Simulation summary

Task: estimate the r2SCAN+SOC result for KWO2F3 (Imma).
Answer: r²SCAN energy gap with spin-orbit interaction 4.44 eV

Task: estimate the PET-OMat-S (machine-learned potential) result for Co9 Ir5 (P3m1, #156).
Answer: second-order elastic constant C44 90.23 GPa and Poisson's ratio (Hill) 0.259

Q: What does r2SCAN give for BaSi(BO3)2 (R-3)?
A: The Ba RMS displacement per axis at 298 K is 0.085 Å, the Si RMS displacement per axis at 298 K is 0.065 Å, the B RMS displacement per axis at 298 K is 0.069 Å and the O RMS displacement per axis at 298 K is 0.083 Å.

Task: estimate the r2SCAN with HSE06 band edges result for Si(110) covered by RhSi, with C segregation (remark: this method failed its lab check).
Answer: Schottky barrier height for electrons 0.64 eV and Schottky barrier height for holes 0.48 eV

Q: What does r2SCAN give for C3 Cs1 N3 O1 (P2₁/c, #14)?
A: The bulk elastic modulus is 11 GPa.

Task: estimate the r2SCAN+rVV10 result for Ba5 I4 Zn1 (I4/m, #87).
Answer: EFG Vzz (Zn) -3.46 ×10²¹ V/m², (Vxx − Vyy)/Vzz at the Zn site 0.38, modulus of the zinc nuclear quadrupole coupling e²Qq/h 10.2 MHz, highest-frequency Zn NQR line 2.98 MHz, EFG Vzz (I) -2.67 ×10²¹ V/m² and (Vxx − Vyy)/Vzz at the I site 0.83

Q: What does r2SCAN give for S3 Zr2 (P2₁/m, #11)?
A: The ε1 at 633 nm is 0.47 and the Im(ε) at 633 nm is 3.4.

Q: What does r2SCAN give for Bi2 Fe1 Pd1 Ti2 (I4̄2d, #122)?
A: The mean local plus induced spin moment per Ti atom is 0.64 Bohr magnetons and the mean local plus induced spin moment per Fe atom is 1.28 Bohr magnetons.

Task: estimate the r2SCAN+D3(BJ) result for F1 O1 Sr1 (C2/m, #12).
Answer: formation enthalpy -3.21 eV/atom

Q: What does r2SCAN+rVV10 shifted to the HSE06 gap give for Ag1 Al3 As2 Te2 (P4̄m2, #115)?
A: The computed E_onset − Eg is 0.49 eV, the E_onset (direct absorption, α = 10/μm) is 3.37 eV, the α at 589 nm (direct transitions only) is 1.3 per μm and the maximum theoretical PV efficiency for a 0.5-micrometer-thick absorber (direct absorption only) is 17.4 %.

Task: estimate the r2SCAN+SOC result for In1 S1 Sb1 (C2/m, #12) (remark: The undoped crystal's own electrons and holes change the coefficient by 10 μV/K or more up to 10¹⁸ per cm³ at 900 K, and the second set's often at heavier doping and lower temperature too. Those values hang on the gap, and on giving electrons and holes the same relaxation time. r2SCAN usually makes a gap too narrow. HSE06 gives these bands a gap of 1.34 eV).
Answer: undoped electrical conductivity over relaxation time along the best-conducting direction at 600 K 0.00013 ×10¹⁸ per Ω m s, undoped electrical conductivity over relaxation time along the best-conducting direction at 900 K 0.0081 ×10¹⁸ per Ω m s, intrinsic conductivity per relaxation time σ/τ at 600 K along the second most conductive axis 0.00010 ×10¹⁸ per Ω m s, intrinsic conductivity per relaxation time σ/τ at 900 K along the second most conductive axis 0.0069 ×10¹⁸ per Ω m s, lowest principal conductivity over scattering time at 600 K without doping 0.00010 ×10¹⁸ per Ω m s and lowest principal conductivity over scattering time at 900 K without doping 0.0068 ×10¹⁸ per Ω m s

Q: What does r2SCAN+U and HSE06 give for Nd2NiO4 (P42/ncm)?
A: The high-frequency dielectric constant is 4.48, the phonon contribution to the static permittivity is 13.8, the refractive index n is 2.12, the double refraction is 0.067, the reflectance in the transparent region below the gap is 0.128 and the electronic polarizability volume is 11.8 Å³ per formula unit.

Task: estimate the PBEsol result for K2 O4 P1 Tl1 (Imm2, #44).
Answer: average volume per atom 17.1 Å3/atom

Q: What does r2SCAN give for Ba2(BO3)Br (P-3m1) (at 600 K)?
A: The κ_lat (a axis) is 1.2 W/(m·K), the phonon thermal conductivity along b is 1.2 W/(m·K) and the lattice thermal conductivity κl in the c direction is 0.60 W/(m·K).

Q: What does PBEsol give for Cu substituting for Au (site 3 of 3) in Ca2Au4Ga3Sn (C222) (1 in 12)?
A: The mean density of states in a window of roughly ±0.4 eV centred on EF is 0.398 states/eV per atom.

Task: estimate the HSE06+SOC result for S3 Tl2 Zr1 (P2₁/m, #11).
Answer: thermopower of the undoped material at 900 K assuming DOS-proportional scattering 617 μV/K

Q: What does r2SCAN give for I6 O18 Pt1 Rb2 (R3̄, #148) (calculated at 300 K)?
A: The lattice component of thermal conductivity (κl) is 1.4 W/(m·K), the lattice thermal conductivity κ_pure of isotopically pure material is 1.4 W/(m·K), the κ_lat (grain size 100 nm) is 1.1 W/(m·K), the thermal diffusivity α (lattice only) is 0.67 mm²/s, the CV is 2.02 MJ/(m³ K) and the heat-capacity-weighted mean anharmonic linewidth relative to frequency (%) is 2.7.

Measurements on WS2 (2M (monoclinic, 1T' layers), C2/m) find a Debye temperature of 213.4 K (powder, calorimetric, heat capacity).
Q: What does rev-vdW-DF2 give for tungsten disulfide (Pa3̄, #205)?
A: The transverse elastic wave velocity in the polycrystal is 2.710 km/s and the elastic Debye temperature θD is 351.2 K.

Task: estimate the r2SCAN result for Ag1 In2 S4 (Fd3̄m, #227).
Answer: partial DOS of Ag 4d states at EF per eV and Ag atom 1.12, partial DOS of In 5s states at EF per eV and In atom 0.013, partial DOS of In 5p states at EF per eV and In atom 0.027 and partial DOS of S 3p states at EF per eV and S atom 1.39

Task: estimate the PBEsol result for Hf2 Nb1 S12 V5 (P1, #1) ((001) in-plane biaxial strain of +1.2%).
Answer: lowest optical phonon frequency at Γ (imaginary shown as negative) 65.47 cm-1

Q: What does r2SCAN give for Co1 F1 Na2 Te2 (P3̄m1, #164)?
A: The L* value is 66, the CIE a* is 2, the b* (CIELAB color) is 11 and the C* (CIELAB color) is 11.

Q: What does r2SCAN+rVV10 give for Fr3NbTeS3 (R3m)?
A: The EFG Vzz (Te) is 12.3 ×10²¹ V/m², the (Vxx − Vyy)/Vzz at the Te site is 0.00, the EFG Vzz (S) is 2.03 ×10²¹ V/m², the (Vxx − Vyy)/Vzz at the S site is 0.07, the modulus of the sulfur nuclear quadrupole coupling e²Qq/h is 3.41 MHz and the highest-frequency S NQR line is 1.71 MHz.

Q: What does r2SCAN give for Cd3 S1 Se4 Zn2 (Imm2, #44) ((001) in-plane biaxial strain of +1.5%)?
A: The lowest optical phonon frequency at Γ (imaginary shown as negative) is 39.67 cm-1.

Q: What does TASK give for Au1 F6 N1 O2 (P2/m, #10) (under 0.5 GPa)?
A: The computed lowest direct bandgap is 2.596 eV.

Q: What does r2SCAN+SOC give for electrons in Cu3AsSe4 (I-42m) (remark: The undoped crystal's own electrons and holes change the coefficient by 10 μV/K or more up to 10²¹ per cm³ at 300 K, up to 10²¹ at 600 K and up to 10²¹ at 900 K, and the second set's often at heavier doping and lower temperature too. Those values, of which some even have their sign reversed, hang on the overlap, and on giving electrons and holes the same relaxation time. r2SCAN can close a real gap. HSE06 gives these bands no gap)?
A: The thermoelectric power (TEP) at 900 K with doping of 1e+18 per cubic centimetre is 43 μV/K, the thermoelectric power (TEP) at 900 K with doping of 1e+19 per cubic centimetre is 43 μV/K, the thermoelectric power (TEP) at 900 K with doping of 1e+20 per cubic centimetre is 41 μV/K and the thermoelectric power (TEP) at 900 K with doping of 1e+21 per cubic centimetre is 18 μV/K.

When the interface of SiO2 with SiC (4H) is measured, the valence band offset is 2.9 eV (SiC's edge is the higher, (0001) face, internal photoemission) and the conduction band offset is 2.7 eV (SiO2's edge is the higher).
Task: estimate the r2SCAN+rVV10 with HSE06 band edges result for the trigonal SiO₂(101̄0)/SiC(110) [F4̄3m] heterojunction.
Answer: VBO (SiO₂ relative to SiC) -2.60 eV and CBO (SiO₂ relative to SiC) 3.04 eV

Task: estimate the MACE-MPA-0 (machine-learned potential) result for K2CaIBr3 (Cm) (+1% uniaxial strain along [010]).
Answer: average volume per atom 36.8 Å3/atom

Q: What does r2SCAN+rVV10 give for Cr1 Se4 Te1 (C2/m, #12)?
A: The C11 is 41.5 GPa, the C12 is 14.2 GPa, the C13 is 32.1 GPa, the C22 is 112 GPa, the C23 is 29.4 GPa and the C33 is 87.1 GPa.

Q: What does r2SCAN give for In2 Rh2 Zr1 (P3̄m1, #164)?
A: The imaginary part of the interband dielectric function at 3 eV is 13 and the imaginary part of the interband dielectric function at 5 eV is 9.8.

Task: estimate the r2SCAN shifted to the HSE06 gap result for LaZnBiO (P4/nmm).
Answer: refractive index at 589 nm (E ⊥ c) 4.58 and refractive index nc at 589 nm 3.95

Q: What does HSE06 give for Ge1 La1 S4 Tl1 (P2₁/m, #11)?
A: The computed smallest direct gap is 3.05 eV, the computed band gap including spin-orbit coupling is 2.84 eV and the computed smallest same-k valence-to-conduction gap with SOC is 2.99 eV.

Task: estimate the r2SCAN result for the (0001) In22 Mg1 S48 Sc8 Tc1 surface (R3, #146).
Answer: specific surface energy 0.27 J/m²